Researchers measured NdInAu2 (Fm-3m, 16 atoms per cell) and found that its volume of the unit cell is 347.4 Å³, or 21.71 Å³ per atom.
When CuS (P63/mmc, 12 atoms per cell, diffraction) is measured, the volume of the unit cell is 204.4 Å³, or 17.04 Å³ per atom.
When LaRu2As2 (I4/mmm, 10 atoms per cell, polycrystal) is measured, the volume of the unit cell is 185.3 Å³, or 18.53 Å³ per atom.
Researchers measured RbGdH2S2O9 (P21/c, Z = 4, diffraction) and found that its volume of the unit cell is 781 Å³, or 13.02 Å³ per atom.
Researchers measured Er2Ti2O7 (Fd-3m, 88 atoms per cell, 295 K, powder X-ray diffraction) and found that its volume of the unit cell is 1023 Å³, or 11.62 Å³ per atom.
Researchers measured NpAl2 (C15, Fd-3m, Z = 8) and found that its volume of the unit cell is 472.7 Å³, or 19.70 Å³ per atom.
When ZrP (Fm-3m, Z = 4, diffraction) is measured, the volume of the unit cell is 146.4 Å³, or 18.30 Å³ per atom.
Researchers measured U(CrC)4 (I4/m, Z = 2, X-ray diffraction) and found that its volume of the unit cell is 193.7 Å³, or 10.76 Å³ per atom.